Simulation summary

* La₃ZnSi₃ [Imm2, #44]: r2SCAN meta-GGA enthalpy of formation -0.76 eV per atom
* Ge, Sn_Ge–Hᵢ complex: HSE06 hybrid DFT binding energy Eb for EF at the VBM (positive means attraction) -0.04 eV, binding energy Eb for EF at midgap (positive means attraction) -0.04 eV, binding energy Eb for EF at the CBM (positive means attraction) 0.05 eV, binding energy Eb for neutral defects (positive means attraction) 0.06 eV
* Sb6O13 [P21/m]: r²SCAN shifted to the HSE06 gap static refractive index n(0) 2.01, high-frequency dielectric constant 4.06, 589 nm refractive index 2.08, long-wavelength Δn 0.046, optical birefringence at 589 nm 0.055, Abbe value 22
* Zr₂N [P4₂/mnm, #136]: r2SCAN meta-GGA shear modulus 77 GPa, elastic modulus (E) 202 GPa
* Ni₄Nb₂O₉ [Pbcn, #60]: r²SCAN+U+rVV10 maximum atomic magnetic moment μ_max 1.67 μB, magnetization 0.00 T, min(E_non-FM) − EFM -16 meV per magnetic atom
* Mg₂HgSe₃ [Cc, #9], Mn_Mg defect, Wyckoff 4a (0, 0.08, 0), at the chemical potential limit that most favors the defect: r²SCAN+rVV10 with HSE06 band edges formation energy at the VBM for charge state 0 -0.07 eV
* C₁₂H₁₂Cl₄N₂Pt [P1̄, #2]: r²SCAN+rVV10 shifted to the HSE06 gap static refractive index n(0) 1.95, high-frequency dielectric constant 3.81, 589 nm refractive index 2.14, long-wavelength Δn 0.587, optical birefringence at 589 nm 0.777, direct absorption onset at α = 1 μm⁻¹ 2.13 eV
* CsPuMo₂O₈ [P3̄m1, #164]: r²SCAN+U E_hull 37 meV per atom, ρ 4.37 g cm⁻³
* WTeSe [C2/m, #12]: r²SCAN+rVV10 bulk modulus B 45 GPa
* CuZn₂AlS₄ [I4̄2m, #121], Hᵢ defect: r²SCAN with HSE06 band edges zero-phonon energy for electron capture at a centre of charge 0 1.58 eV, lattice relaxation energy for electron capture by the 0 charge state 0.93 eV, average phonon energy for electron capture in charge state 0 74 meV, classical barrier for electron capture by multiphonon emission at a center of charge 0 0.11 eV
* CaIn₂HfO₆ [R3, #146]: r2SCAN meta-GGA Hf–O nearest-neighbor distance 2.07 angstrom, In–O nearest-neighbor distance 2.11 angstrom, Ca–O nearest-neighbor distance 2.27 angstrom
* RhIrZnGa [F4̄3m, #216]: r2SCAN meta-GGA Ir–Zn nearest-neighbor distance 2.60 angstrom, Rh–Ga nearest-neighbor distance 2.60 angstrom, Rh–Zn nearest-neighbor distance 2.60 angstrom
* YS₂ [C2/m, #12], at T = 600 K: r2SCAN meta-GGA κL along a in a single 100 nm grain 3.4 W/m-K, lattice contribution to the thermal conductivity along b within one grain of size 100 nm 2.7 W/m-K, single-grain lattice thermal conductivity κl (c axis, 100 nm grain) 2.9 W/m-K
* Mg2RhSi [P63/mmc], (11-20) surface, 10.4 Å film: HSE06 hybrid DFT vacuum work function 4.26 eV
* Nb₃VSn₂C₂ [P3m1, #156]: r2SCAN meta-GGA ε2^inter(0.5 eV) 52, ε2^inter(0.75 eV) 51, ε2^inter(1 eV) 38, ε2^inter(1.25 eV) 28, ε2^inter(1.5 eV) 23, ε2^inter(2 eV) 15
* La₅Pt₃Cu₂Al₁₅ [I4mm, #107]: r2SCAN meta-GGA unscreened plasma energy of the conduction electrons 3.68 eV, lowest principal unscreened plasma frequency 2.57 eV, lowest volume plasmon energy Ep 13.48 eV, −ε′/ε″ (633 nm) 0.20, solar absorptance of an opaque sample 40 %, fraction of daylight transmitted by a 10-nm-thick film 24 %
* Ca2TaMoO6 [C2/m]: r²SCAN+U (remark: has imaginary modes) lowest phonon frequency ω_min (imaginary shown as negative) -121 cm-1, highest phonon frequency ω_max 835 cm-1
* Cs₂KLa₃Te₆ [C2/m, #12]: r²SCAN+D3(BJ) frequency of the lowest Γ-point optical mode (negative values denote imaginary frequencies) 48.00 cm-1, one-third of the trace of the high-frequency dielectric tensor 5.528, static refractive index n(0) averaged over directions 2.351
* Ca₂IrZn₆ [P3̄m1, #164]: r2SCAN meta-GGA product of resistivity and electron mean free path along the least favourable axis 16.8 ×10⁻¹⁶ Ω m²
* Ca₂AuN [R3m, #160]: PET-MAD-S 1.6 (machine-learned potential) frequency of the lowest Γ-point optical mode (negative values denote imaginary frequencies) 82.58 cm-1
* FeSi [C2/m, #12]: r2SCAN meta-GGA bulk modulus B 184 GPa [observed: FeSi (B20, P213): bulk modulus 176 GPa (single crystal, single-crystal X-ray diffraction)]
* C8H4Br6 [C2/c]: r²SCAN+rVV10 single-crystal elastic constant C11 19.0 GPa, single-crystal elastic constant C12 9.1 GPa, single-crystal elastic constant C13 7.4 GPa, single-crystal elastic constant C22 15.1 GPa, single-crystal elastic constant C23 12.0 GPa, single-crystal elastic constant C33 17.7 GPa
* BiCdS₂Br [C2/m, #12]: r2SCAN meta-GGA E_hull 0.0 meV per atom, E_coh 2.83 eV per atom, ρ 6.08 g cm⁻³, formation energy with SOC -0.651 eV per atom
* WMoO₆ [Amm2, #38], Sm_W defect: DD-RSH-CAM (remark: 4f levels left out) transition level ε(+1/0) measured from the VBM 0.14 eV, transition level ε(+1/0) measured down from the CBM 3.50 eV
* Fe₂CrO₅ [C2/c, #15]: r²SCAN+U DOS effective mass md* of the conduction band 16 m_e, Nc at 300 K 1.6e+21 cm^-3, splitting between the lowest CB and the next like-spin CB 0.00 eV, effective hole mass 5.2 m_e, hole DOS mass mdh 6.4 m_e, effective density of states at the valence band edge at 300 K 4.1e+20 cm^-3
* LiPdH(110) surface [P4/mmm, #123], 9.7 Å thin film: r2SCAN meta-GGA (remark: doubtful) vacuum work function 3.08 eV
* KTl2Cu2Br7 [I4/mmm]: HSE06 hybrid DFT calculated Eg (with SOC) 0.00 eV
* Mo₄Ni₆AlSi [R3̄m, #166]: r2SCAN meta-GGA (remark: the magnetic order is undecided) magnetic moment 0.19 μB per atom
* Zr₄IrCu₃ [R3̄m, #166]: r2SCAN meta-GGA single-crystal elastic constant C11 205 GPa, single-crystal elastic constant C12 117 GPa, single-crystal elastic constant C13 105 GPa, single-crystal elastic constant C33 200 GPa, single-crystal elastic constant C44 31.5 GPa, single-crystal elastic constant C14 -10.2 GPa
* ZrTiS4 [C2/m], S vacancy, site 4i at 0.12 0 0.77, in the growth that favours it most: r²SCAN+rVV10 with HSE06 band edges (remark: further charges may be stable) formation energy with the Fermi level at midgap 0.64 eV
* Ag₆SnF₁₂ [R3̄, #148]: r2SCAN meta-GGA shear modulus 10.0 GPa, elastic modulus (E) 28.6 GPa, Poisson ratio 0.42, ρ 5.74 g cm⁻³, B 62.0 GPa, universal elastic anisotropy index 0.23
* Pd₈In₂Sb [C2/m, #12]: r2SCAN meta-GGA Pd 4d electron count per atom (filled states) 9.4, Pd 4d-band center vs. EF (occupied states) -2.78 eV, In 5s electron count per atom (filled states) 1.1, In 5s-band center vs. EF (occupied states) -6.40 eV, In 5p electron count per atom (filled states) 2.0, In 5p-band center vs. EF (occupied states) -3.66 eV